{"formula": "Ca₃AlGa₂Si₂NbO₁₄", "sg": "C2, No. 5", "xc": "HSE06+BSE", "binding energy of the lowest zero-momentum exciton [eV]": 1.417, "energy of the first bright exciton [eV]": 4.072, "real part of the complex refractive index at 589 nm with excitonic effects": 1.913}
{"formula": "CuAlTeO6", "sg": "P42nm", "case": "(110) surface, ending in 3 O over Cu2Al2Te2O6, from the bulk band edges", "xc": "r²SCAN", "conduction band minimum below the vacuum level [eV]": 6.8}
{"formula": "LuNi", "sg": "Cmcm, No. 63", "xc": "r²SCAN", "enthalpy of formation [eV/atom]": -0.4, "measured": "LuNi (phase not stated): formation enthalpy -95 kJ/mol (298 K, high temperature calorimetry)"}
{"formula": "TiIrGa₅", "sg": "P4/mmm, No. 123", "xc": "r²SCAN", "remark": "metallic, and in good metals electrons carry most of the heat", "K/G": 2.97, "longitudinal elastic wave velocity (vl) [km/s]": 4.54, "transverse speed of sound [km/s]": 2.19, "vm [km/s]": 2.46, "Debye temperature (ΘD) [K]": 290, "κL,min [W m-1 K-1]": 0.78}
{"formula": "Y3ScSb2", "sg": "Ibam", "case": "neutral Sb vacancy, Sb-rich", "xc": "r²SCAN+rVV10", "E_f (unrelaxed) [eV]": 4.75, "variation of the total magnetic moment [Bohr magnetons]": 1.6}
{"formula": "KHoS₂", "sg": "R3̄m, No. 166", "xc": "r²SCAN+rVV10", "volume [Å³/atom]": 25, "measured": "volume 25.39 Å³/atom (303 K, diffraction)"}
{"formula": "CuNiIrS₄", "sg": "Imma, No. 74", "case": "substitutional Co impurity at the Ni site (Co_Ni), 1 out of 4", "xc": "HSE", "remark": "doubtful: it includes the strain energy of another functional's geometry", "ΔE_sub [eV]": -0.3}
{"formula": "cubic niobium (100)/rhombohedral barium hexafluorotitanate (101̄0)", "xc": "r²SCAN+rVV10", "shortest interatomic distance across the interface [Å]": 2.12, "interfacial dipole shift [eV]": -0.73}